tetragonal Fe3Co2 (space group P4/mmm), (110) facet, 5.9 Å thick film
functional: GGA-PBEsol
average DOS within approximately ±0.2 eV of the Fermi level: 0.788 states/eV per atom
degree of spin polarisation around EF: -53.07 %
maximum local spin moment: 2.865 Bohr magnetons

tetragonal Co6InSb (space group P4/mmm)
functional: r²SCAN
remark: doubtful
average DOS within approximately ±0.2 eV of the Fermi level: 0.653 states/eV per atom
degree of spin polarisation around EF: -47.92 %

L10 CoPt (space group P4/mmm)
functional: BEEF-vdW
average DOS within approximately ±0.2 eV of the Fermi level: 1.131 states/eV per atom
average Fermi velocity: 3.736 10⁵ m/s
degree of spin polarisation around EF: -66.32 %
maximum local spin moment: 1.939 Bohr magnetons
experiment: ordered moment = 1.7 μB (for Co, on a powder)

NiAuIn2 (space group R3m)
functional: OFR2
average DOS within approximately ±0.2 eV of the Fermi level: 0.505 states/eV per atom
average Fermi velocity: 6.067 10⁵ m/s

trigonal LaAlSn2 (space group P-3m1)
functional: r²SCAN
average DOS within approximately ±0.2 eV of the Fermi level: 0.500 states/eV per atom

monoclinic MgHg3RhNi (space group C2/m), under an applied pressure of 8 GPa
functional: optB88-vdW
average DOS within approximately ±0.2 eV of the Fermi level: 0.422 states/eV per atom

Ti5Zn4Al (space group P4/mmm), (101) surface, 8.3 Å film
functional: r²SCAN
average DOS within approximately ±0.2 eV of the Fermi level: 0.662 states/eV per atom
degree of spin polarisation around EF: 15.97 %
maximum local spin moment: 1.443 Bohr magnetons

BaCa2Sn (space group Cmcm)
functional: r²SCAN-L
average DOS within approximately ±0.2 eV of the Fermi level: 0.409 states/eV per atom

monoclinic TaNbGe3As (space group Cm)
functional: AM05
average DOS within approximately ±0.2 eV of the Fermi level: 0.566 states/eV per atom

tetragonal TaPd2Au (space group I4/mmm), in the TaPd2Cu lattice
functional: SCAN+rVV10
average DOS within approximately ±0.2 eV of the Fermi level: 0.500 states/eV per atom
average Fermi velocity: 4.146 10⁵ m/s

orthorhombic BaSr2Ga2Si2 (space group Immm)
functional: r²SCAN
average DOS within approximately ±0.2 eV of the Fermi level: 0.295 states/eV per atom

infinite-layer LaNiO2, biaxially strained by -3% in the (100) plane, cell otherwise fixed
functional: LDA (VWN)
average DOS within approximately ±0.2 eV of the Fermi level: 0.305 states/eV per atom
average Fermi velocity: 5.013 10⁵ m/s
maximum local spin moment: 0.000 Bohr magnetons